Computed values

As measured, Cd2Se3Zn (alloy, P63mc) has a thermal conductivity of 2.449 W/(m K) (295 K, photopyroelectric diffusivity and effusivity). Calculations on Cd2Se3Zn (Imm2) (calculated at 300 K) with r²SCAN+rVV10 yield a phonon thermal conductivity along the a axis of 5.6 W/(m K), a κ_L,b of 4.8 W/(m K) and a lattice thermal conductivity κ_l in the c direction of 5.0 W/(m K). With r²SCAN+rVV10, we obtain for BeSi7B55As7 (P1) an incompressibility of 179 GPa. With r²SCAN with HSE06 band edges, we obtain for W incorporated on the Si sublattice in zinc blende carborundum a zero-phonon transition energy for hole capture by the q = +1 defect of 1.29 eV, a d_FC (hole capture, initial charge state +1) of 0.27 eV, a mean phonon energy E_ph for capture of a hole by the +1 charge state of 93 meV and a luminescence band maximum for radiative capture of a hole by the defect with charge +1 of 1.02 eV. With r²SCAN+D3(BJ), we obtain for InSbS3 (Cmc21) an electron effective mass of 0.37 m_0. Calculations on AuPdScZn (F-43m) with r2SCAN meta-GGA yield an Im ε_inter at ħω = 3 eV of 8.2 and an Im ε_inter at ħω = 5 eV of 7.1. Calculations on MoNNb (P31m) with optB88-vdW yield a DOS within ~0.2 eV of E_F of 0.670 states/eV per atom. Calculations on lead(II) oxalate (P-1) with r²SCAN+rVV10 and r²SCAN yield a dimensionless Fröhlich coupling strength for electrons of 5.91, a Fröhlich α (holes) of 5.81 and an average LO phonon energy of 34 meV. With r²SCAN with HSE06 band edges, we obtain for HfSi2 on ZnSe(110) (remark: this method failed a lab check: a barrier's change between two contacts on one III–V crystal; this method failed a lab check: a barrier's change between two nitrides or other such compounds on Si or Ge) a Φ_Bn of 0.86 eV and a Φ_Bp of 1.43 eV. With r2SCAN meta-GGA, we obtain for Ca3Pd2Si2 (Pbcm) a ⟨V_Bader⟩(Ca) of 14.5 Å³, a ⟨V_Bader⟩(Pd) of 25.8 Å³ and a ⟨V_Bader⟩(Si) of 27.9 Å³. Calculations on K2NaMnF6 (I4/mmm) with r²SCAN+U yield a theoretical minimum direct band gap of 1.73 eV. Calculations on the (210) surface of NdZn (Pm-3m) with r2SCAN meta-GGA yield an E_vac − E_F of 3.1 eV. Calculations on MgPt2Rh (P4/mmm) with r2SCAN meta-GGA yield an EFG V_zz (Mg) of 0.11 ×10²¹ V/m², an asymmetry parameter η of the Mg EFG tensor of 0.00, an absolute value of eQV_zz/h at the magnesium nucleus of 0.530 MHz, a highest zero-field quadrupole resonance frequency of the Mg nuclei of 0.159 MHz, an EFG V_zz (Rh) of -2.72 ×10²¹ V/m² and an asymmetry parameter η of the Rh EFG tensor of 0.00. With r²SCAN and r²SCAN+rVV10, we obtain for CaLa2Se4 (I-42d) (remark: signs depend on the cell's orientation) a lattice-mediated part of the Pockels coefficient r41 of -0.29 pm/V and a lattice-mediated part of the Pockels coefficient r63 of -0.26 pm/V. With r²SCAN + spin-orbit coupling, we obtain for free holes in B4BiGa3O12 (R32) a S (300 K, doping 1e+18 cm⁻³) of 645 μV K⁻¹, a S (300 K, doping 1e+19 cm⁻³) of 447 μV K⁻¹, a S (300 K, doping 1e+20 cm⁻³) of 252 μV K⁻¹ and a S (300 K, doping 1e+21 cm⁻³) of 81 μV K⁻¹. Calculations on the (10-1) surface of SrVF6 (P-1) (ending in F over F and F, from the bulk band edges) with r²SCAN+U yield a surface IP of 7.3 eV. Calculations on F5FeK2 (C2/m) with r²SCAN+U yield an ω_max of 567 cm⁻¹, a frequency of the highest longitudinal optical (LO) mode at the Γ point of 567 cm⁻¹, an average phonon frequency ⟨ω⟩ of 232 cm⁻¹, a Θ_D from the first moment of the phonon DOS of 445 K, a width of the largest phonon bandgap of 65 cm⁻¹ and a zero-point energy correction of 43.1 meV/atom.